{"formula": "chromium niobium fluoride CrNbF6", "sg": "P-1", "xc": "r2SCAN+U", "F_vib(50 K) [meV per atom]": 50, "F_vib(100 K) [meV per atom]": 47, "F_vib(200 K) [meV per atom]": 33, "F_vib(298 K) [meV per atom]": 10, "F_vib(600 K) [meV per atom]": -100, "F_vib(1000 K) [meV per atom]": -304}
{"formula": "Sr-Nb-Ir compound SrNbIr", "sg": "P4/nmm", "xc": "r2SCAN meta-GGA", "bulk resistivity times mean free path along the axis where the product is largest [×10⁻¹⁶ Ω m²]": 116}
{"formula": "strontium calcium bismuth selenide Sr2Ca2Bi2Se", "sg": "I4/mmm", "case": "n-type carriers", "xc": "HSE06+SOC", "S at carrier concentration 1e+18 cm⁻³ and T = 600 K [μV/K]": -286, "S at carrier concentration 1e+20 cm⁻³ and T = 600 K [μV/K]": -82}
{"formula": "C2H2Cl2N2PbS2", "sg": "P212121", "xc": "r2SCAN+rVV10", "c-axis electron effective mass [m_0]": 3.4, "electron effective mass along [010] [m_0]": 8.6, "m_e* along a [m_0]": 9.9}
{"formula": "B1 HoP", "experimental value": "volume 22.26 Å³/atom (diffraction)", "xc": "r2SCAN meta-GGA", "V/N [Å^3/atom]": 22.4}
{"formula": "Rh-Ir compound Rh5Ir7", "sg": "C2/m", "xc": "r2SCAN meta-GGA", "DOS at E_F [per eV per atom]": 1.06}
{"formula": "NaZnPO4", "sg": "P21/c", "case": "H at an interstitial site", "xc": "r2SCAN with HSE06 band edges", "(1−/1+) thermodynamic transition level above the valence band edge [eV]": 4.08, "(1−/1+) thermodynamic transition level below the conduction band edge [eV]": 1.79}
{"formula": "K2Be(SeO4)2·2H2O", "sg": "P21/c", "case": "(011) surface, ending in OH over O, from the bulk band edges", "xc": "HSE06 hybrid DFT", "CBM depth below vacuum [eV]": 2.21}
{"formula": "MgSe2O5", "sg": "Pbcn", "case": "O self-interstitial", "xc": "r2SCAN with HSE06 band edges", "remark": "further charges may be stable", "no. of unpaired electrons for defect charge 0": 0.00, "no. of unpaired electrons for defect charge -1": 1, "no. of unpaired electrons for defect charge -2": 0.00}
{"formula": "zinc gold fluoride ZnAuF6", "sg": "P21/c", "xc": "r2SCAN meta-GGA", "rate of change of the band gap with pressure [meV/GPa]": 29.6, "calculated V(dE_g/dV) [eV]": -0.92, "calculated rate of change of the minimum vertical gap with the natural logarithm of volume [eV]": -0.92, "d ln M/d ln V": -0.22, "bulk modulus B [GPa]": 31.0}
{"formula": "copper gallium bismuth antimonide Cu6Ga2BiSb", "sg": "P-6m2", "xc": "PET-OMAD-S (machine-learned potential)", "remark": "without LO-TO splitting", "highest Γ-point phonon frequency [cm-1]": 230}
{"formula": "Tb-Pd-Zn compound TbPdZn", "sg": "P-62m", "xc": "r2SCAN meta-GGA", "mean Bader basin volume V_Bader of Tb [Å³]": 17.2, "mean Bader basin volume V_Bader of Pd [Å³]": 23.7, "mean Bader basin volume V_Bader of Zn [Å³]": 17.5}
{"formula": "Zr-Co-Sn compound ZrCoSn", "sg": "P-62m", "xc": "r2SCAN meta-GGA", "bulk resistivity times mean free path along the axis where the product is largest [×10⁻¹⁶ Ω m²]": 203}
{"formula": "Ag3VSe2S2", "sg": "Cmm2", "xc": "r2SCAN+rVV10", "phonon cutoff frequency [cm-1]": 412, "frequency of the uppermost LO branch as q → 0 [cm-1]": 408, "⟨ω_ph⟩ [cm-1]": 172, "Debye temp. (from avg. phonon frequency) [K]": 331, "max. phononic bandgap width [cm-1]": 59, "energy of zero-point lattice vibrations [meV per atom]": 32.1}
{"formula": "ZrGeO4", "sg": "I41/amd", "xc": "DFT (PBEsol)", "mean high-frequency relative permittivity": 4.541, "n_∞ (orientational average)": 2.131, "optical anisotropy Δn (n_e − n_o)": 0.112}
{"formula": "RbAsP2O8", "sg": "P-3", "xc": "r2SCAN meta-GGA", "4p-projected electron count per Rb site in the occupied bands": 6.0, "band center ε_4p − E_VBM of occupied Rb states [eV]": -7.52, "4s-projected electron count per As site in the occupied bands": 0.6, "band center ε_4s − E_VBM of occupied As states [eV]": -11.61, "4p-projected electron count per As site in the occupied bands": 1.2, "band center ε_4p − E_VBM of occupied As states [eV]": -7.88}
{"formula": "lanthanum silver iron oxide La3AgFe4O12", "sg": "Pm", "xc": "r2SCAN+U", "NN Fe–O separation [angstrom]": 1.92, "NN Ag–O separation [angstrom]": 2.41, "NN La–O separation [angstrom]": 2.43}
{"formula": "KSb3O4Cl2", "sg": "Amm2", "xc": "r2SCAN meta-GGA", "electron band mass [m_0]": 0.66}
{"formula": "C20H22F4O6S2", "sg": "C2", "xc": "r2SCAN+rVV10", "elastic tensor component C44 [GPa]": 5.5, "elastic tensor component C55 [GPa]": 4.6, "elastic tensor component C66 [GPa]": 4.1, "elastic tensor component C15 [GPa]": 4.8, "elastic tensor component C25 [GPa]": 0.2, "elastic tensor component C35 [GPa]": 2.1}
{"formula": "Sb2TeSe2", "sg": "R3m", "case": "vacant Sb site, Wyck. 3a, frac. coords. 0 0 0.21, most defect-favoring growth limit", "xc": "r2SCAN+rVV10 with HSE06 band edges", "formation energy at the VBM for charge state +1 [eV]": 1.40, "formation energy at the VBM for charge state 0 [eV]": 0.82, "formation energy at the VBM for charge state -1 [eV]": 0.82, "formation energy at the VBM for charge state -2 [eV]": 0.82, "formation energy at the VBM for charge state -3 [eV]": 0.84}
{"formula": "AlB2N3", "sg": "Cm", "case": "under 2.5 GPa pressure", "xc": "rev-vdW-DF2", "minimum optical phonon frequency ω_min at the Γ point (imaginary modes negative) [cm-1]": 150.0, "lattice thermal conductivity (κ_xx + κ_yy + κ_zz)/3 at 300 K [W m⁻¹ K⁻¹]": 165.0, "directionally averaged lattice thermal conductivity at 300 K without isotope scattering [W m⁻¹ K⁻¹]": 172.3}
{"formula": "double perovskite Ca2NiWO6", "xc": "r2SCAN+U", "elastic tensor component C11 [GPa]": 256, "elastic tensor component C12 [GPa]": 117, "elastic tensor component C13 [GPa]": 105, "elastic tensor component C22 [GPa]": 258, "elastic tensor component C23 [GPa]": 110, "elastic tensor component C33 [GPa]": 267}
{"formula": "RbTcO3", "sg": "P-1", "xc": "r2SCAN meta-GGA", "splitting between the top valence band and the next same-spin band [eV]": 1.51}
{"formula": "nickel rhodium oxide NiRhO3", "sg": "R-3", "xc": "r2SCAN meta-GGA", "elastic shear modulus [GPa]": 84, "Young's modulus (Y) [GPa]": 224}